HSE06 predicts that CuZrI₆ (C2) has a maximum magnitude of the atomic-sphere moment μ(Cu) of 0.40 Bohr magnetons. HSE06 predicts that (O₂)PbF₅ (P1̄) has a maximum magnitude of the atomic-sphere moment μ(O) of 0.28 Bohr magnetons. HSE06 predicts that Mn₂SnV₃(PO₄)₆ (P1) has a maximum magnitude of the atomic-sphere moment μ(Mn) of 4.36 Bohr magnetons and a maximum magnitude of the atomic-sphere moment μ(V) of 1.51 Bohr magnetons. HSE06 gives Ca₂Mn₂O₇ (P1̄) a maximum magnitude of the atomic-sphere moment μ(Mn) of 1.65 Bohr magnetons. HSE06 gives Cu₂Mn₃Cr(PO₄)₆ (P1) a maximum magnitude of the atomic-sphere moment μ(Mn) of 3.27 Bohr magnetons, a maximum magnitude of the atomic-sphere moment μ(Cr) of 2.41 Bohr magnetons and a maximum magnitude of the atomic-sphere moment μ(Cu) of 0.81 Bohr magnetons. HSE06 predicts that ZnNiGe2O6 (C2/c) has a maximum magnitude of the atomic-sphere moment μ(Ni) of 1.73 Bohr magnetons. HSE06 predicts that Ca3Cr3(PO4)4 (P-1) has a maximum magnitude of the atomic-sphere moment μ(Cr) of 3.12 Bohr magnetons. HSE06 gives MnCmO3 (Pnma) a max abs(m_Cm) within atomic spheres of 6.42 Bohr magnetons and a maximum magnitude of the atomic-sphere moment μ(Mn) of 3.33 Bohr magnetons. HSE06 predicts that NiF₃ (P2/m) has a maximum magnitude of the atomic-sphere moment μ(Ni) of 1.76 Bohr magnetons. HSE06 gives Ag₃Ni₂RhO₆ (C2/m) a maximum magnitude of the atomic-sphere moment μ(Ni) of 1.51 Bohr magnetons and a maximum magnitude of the atomic-sphere moment μ(Rh) of 0.61 Bohr magnetons. HSE06 gives Na₂LiVCl₆ (R3) a maximum magnitude of the atomic-sphere moment μ(V) of 1.76 Bohr magnetons. HSE06 predicts that CaMnO₂Cl (C2/m) has a maximum magnitude of the atomic-sphere moment μ(Mn) of 3.25 Bohr magnetons. HSE06 predicts that huntite-type NdFe₃(BO₃)₄ (remark: 4f moments left out) has a maximum magnitude of the atomic-sphere moment μ(Fe) of 4.07 Bohr magnetons. As measured, it has an ordered moment of 4.89 μB (huntite type, trigonal, for Fe, 1.6 K, powder neutron diffraction). HSE06 predicts that RbGdMnO₃ (Cmcm) has a maximum magnitude of the atomic-sphere moment μ(Gd) of 6.87 Bohr magnetons, a maximum magnitude of the atomic-sphere moment μ(Mn) of 3.82 Bohr magnetons and a maximum magnitude of the atomic-sphere moment μ(O) of 0.14 Bohr magnetons. HSE06 predicts that NaMnSi₂O₆ clinopyroxene has a maximum magnitude of the atomic-sphere moment μ(Mn) of 3.33 Bohr magnetons. HSE06 predicts that TlRhVCl6 (P312) has a maximum magnitude of the atomic-sphere moment μ(V) of 2.46 Bohr magnetons. HSE06 predicts that Tc₂SbO₆ (C2/c) has a maximum magnitude of the atomic-sphere moment μ(Tc) of 1.14 Bohr magnetons. HSE06 gives Na₂MnAuBr₆ (P1) a maximum magnitude of the atomic-sphere moment μ(Mn) of 4.09 Bohr magnetons. HSE06 predicts that Rb₃KMn₂Cl₈ (P3̄m1) has a maximum magnitude of the atomic-sphere moment μ(Mn) of 4.28 Bohr magnetons. HSE06 predicts that Ba₂Ir₃O₁₀ (C2/m) has a maximum magnitude of the atomic-sphere moment μ(Ir) of 0.97 Bohr magnetons and a maximum magnitude of the atomic-sphere moment μ(O) of 0.47 Bohr magnetons. HSE06 predicts that KIrH₂Cl₈ (P1̄) has a maximum magnitude of the atomic-sphere moment μ(Ir) of 0.98 Bohr magnetons and a maximum magnitude of the atomic-sphere moment μ(Cl) of 0.13 Bohr magnetons. HSE06 predicts that Ag3F4 (P63/m) has a maximum magnitude of the atomic-sphere moment μ(Ag) of 0.22 Bohr magnetons and a maximum magnitude of the atomic-sphere moment μ(F) of 0.12 Bohr magnetons. HSE06 gives LiFeSi2O6 (C2/c) a maximum magnitude of the atomic-sphere moment μ(Fe) of 4.02 Bohr magnetons and a maximum magnitude of the atomic-sphere moment μ(O) of 0.12 Bohr magnetons. HSE06 gives Li₄UF₈ (Pnma) a maximum magnitude of the atomic-sphere moment μ(U) of 1.67 Bohr magnetons.